{"compound": "La3BiO6", "space_group": "Ia-3", "method": "HSE06 hybrid DFT", "theoretical minimum direct band gap [eV]": 3.66, "theoretical E_gap with SO coupling [eV]": 3.22, "theoretical density [g/cm3]": 6.67, "energy above the lowest-energy combination of other phases [meV atom⁻¹]": 53}
{"compound": "zinc beryllium sulfide Zn4BeS5", "space_group": "I-4m2, #119", "method": "HSE06 hybrid DFT", "largest principal value of the lattice thermal conductivity tensor at 300 K (HSE06, phonon BTE) [W m⁻¹ K⁻¹]": 21.10}
{"compound": "lanthanum aluminum silicide La2Al3Si", "space_group": "Pmm2, #25", "method": "r2SCAN meta-GGA", "closest Al–Si contact distance [Å]": 2.47, "smallest aluminum–aluminum separation d_min [Å]": 2.52, "closest La–Al contact distance [Å]": 3.31, "closest La–Si contact distance [Å]": 3.32}
{"compound": "MgHgS2", "space_group": "R3m", "method": "r2SCAN meta-GGA", "rms displacement of Mg along c at 298 K [Å]": 0.130, "298 K rms displacement ⟨u_⊥c²⟩^(1/2) of magnesium atoms [Å]": 0.127, "rms displacement of Hg along c at 298 K [Å]": 0.169, "298 K rms displacement ⟨u_⊥c²⟩^(1/2) of mercury atoms [Å]": 0.183, "rms displacement of S along c at 298 K [Å]": 0.125, "298 K rms displacement ⟨u_⊥c²⟩^(1/2) of sulfur atoms [Å]": 0.131}
{"compound": "DyVO3", "space_group": "Pnma", "method": "r²SCAN+U and HSE06", "vibrational frequency with the highest IR intensity [cm-1]": 456, "absolute infrared intensity of the most intense band [km/mol]": 860, "summed IR intensity ΣI_IR [km/mol]": 4539}
{"compound": "Cu7Zn2Ga2", "space_group": "Imm2", "method": "r2SCAN meta-GGA", "DOS within ~0.4 eV of EF [states/eV per atom]": 0.262}
{"compound": "Ga0.733Mo0.267As", "space_group": "F-43m, #216", "system": "configurationally random alloy", "method": "r2SCAN meta-GGA", "average volume per atom [A^3/atom]": 23.1}
{"compound": "Ni3Se4O10Cl2", "space_group": "C2/m, #12", "system": "nickel-site iron (site 1 of 2), Fe doping level: 16.7%", "method": "LDA+SOC", "remark": "not the ground state", "M_tot per cell [Bohr magnetons]": 13.98, "max. atomic spin moment ms [Bohr magnetons]": 3.635, "largest orbital moment magnitude on any atom [Bohr magnetons]": 0.195}
{"compound": "Ti2N2O", "space_group": "I4/mmm", "method": "r2SCAN meta-GGA", "remark": "doubtful", "electron effective mass [m0]": 0.32}
{"compound": "ZnS", "space_group": "P3m1", "method": "r2SCAN meta-GGA", "valence-band hole effective mass within the ab plane [m0]": 1.1, "c-axis hole mass mh,c [m0]": 1.7, "expt.": "ZnS (P63mc): hole mass 1.4 m_e (along c, top); ZnS (phase not stated): hole mass 0.49 m_e (in the basal plane)"}
{"compound": "4H-tin disulfide", "space_group": "P63mc, #186", "system": "at a pressure of 3 GPa", "method": "HSE06+D3(BJ)", "theoretical Eg (direct) [eV]": 2.279, "expt.": "SnS2 (CdI2 type, P-3m1) at ambient pressure: smallest direct gap 2.88 eV (single crystal, forbidden direct transitions, optical absorption)"}
{"compound": "TbMoO4Br", "space_group": "P-1, #2", "method": "r2SCAN meta-GGA", "shear modulus μ [GPa]": 22.0, "Young's modulus E [GPa]": 58.4, "Poisson ratio (ν)": 0.33, "theoretical density [g/cm3]": 5.34, "bulk modulus −V(∂P/∂V) [GPa]": 55.6, "universal anisotropy index (5G_V/GR + KV/KR − 6)": 4.4}
{"compound": "Sc2MgO", "space_group": "R-3m", "system": "(0001) surface, ending in Sc over O and, on the other side, ending in Mg over Sc", "method": "r2SCAN meta-GGA", "mean surface excess energy per unit area [J m-2]": 1.25, "average of the principal surface stresses (mean of both faces, tension positive) [N/m]": 0.9}
{"compound": "amorphous Al3O3N", "system": "interstitial Al, mean over sites, Fermi level at the valence band's top, against fcc Al", "method": "r2SCAN meta-GGA", "remark": "the same calculation in HSE06 failed its lab check in oxides; a learned potential made the glass", "formation energy E^f[X^q] at q = +3 [eV]": -5.35, "formation energy E^f[X^q] at q = +2 [eV]": -2.95, "formation energy E^f[X^q] at q = +1 [eV]": -0.66}
{"compound": "IrPTe", "space_group": "P21/c, #14", "method": "HSE06 hybrid DFT", "theoretical energy band gap [eV]": 1.34}
{"compound": "NaLaScSbO6", "space_group": "Pc", "method": "HSE06 hybrid DFT", "theoretical energy band gap [eV]": 5.73}
{"compound": "Al3As2Sb", "space_group": "Pmn21, #31", "method": "r2SCAN meta-GGA", "unit cell dimension a [Å]": 4.133, "unit-cell parameter b [Å]": 12.44, "cell parameter along the c axis [Å]": 5.818}
{"compound": "intermetallic Sc4Co2Ga5", "space_group": "P2/m, #10", "method": "r2SCAN meta-GGA", "mean net atomic charge of Sc from Bader analysis [e]": 1.47, "mean net atomic charge of Co from Bader analysis [e]": -1.10, "mean net atomic charge of Ga from Bader analysis [e]": -0.74}
{"compound": "AgPS", "space_group": "Pnma, #62", "system": "applied [010]–[100] shear of +1.5%", "method": "r2SCAN meta-GGA", "theoretical energy band gap [eV]": 0.38}
{"compound": "potassium yttrium oxide KYO2", "space_group": "P63/mmc, #194", "method": "HSE06 hybrid DFT", "theoretical energy band gap [eV]": 5.75}
{"compound": "barium strontium niobium oxide BaSr2NbO5", "space_group": "Immm, #71", "method": "HSE06 hybrid DFT", "theoretical energy band gap [eV]": 0.00}
{"compound": "Sc/GaN(000-1)", "method": "r²SCAN with HSE06 band edges", "remark": "this method failed its lab check", "barrier height ΦBn [eV]": 0.91, "barrier height ΦBp [eV]": 2.25}
{"compound": "thallium mercury zirconium fluoride TlHgZrF7", "space_group": "Cmcm, #63", "method": "r2SCAN meta-GGA", "electron density-of-states effective mass [m0]": 0.82, "effective density of states at the conduction band edge at 300 K [cm⁻³]": 1.8e+19, "energy difference between the first and second conduction bands [eV]": 0.11, "effective mass of a hole (m*h) [m0]": 5.6, "mh* (DOS) [m0]": 8.2, "Nv at 300 K [cm⁻³]": 5.9e+20}
{"compound": "molybdenum dinitride", "space_group": "P63/mmc, #194", "system": "at a pressure of 10 GPa", "method": "B3LYP", "theoretical energy band gap [eV]": 2.12}